## Na2LaSiO4F in I4/mcm
DFT-PBEsol results
mass density: 4.59 g cm⁻³

## hexagonal LiI
DFT-PBEsol results
mass density: 3.495 g cm⁻³
⟨dNN⟩: 2.743 angstrom
unit-cell parameter a: 4.496 angstrom
unit-cell edge length c: 7.267 angstrom
shortest interatomic distance involving Li: 2.743 angstrom
experiment: LiI (Fm-3m): density = 4.06 g/cm³ (298 K); LiI (P63mc): a = 4.514, c = 7.311 Å (film, X-ray diffraction)

## rhombohedral perovskite LaAlO3
HSE06@PBE results
computed energy band gap: 5.94 eV
experiment: band gap = 5.6 eV (perovskite)

## MgNiCu in Imma
DFT (r2SCAN) results
mean atomic volume: 13.4 A^3/atom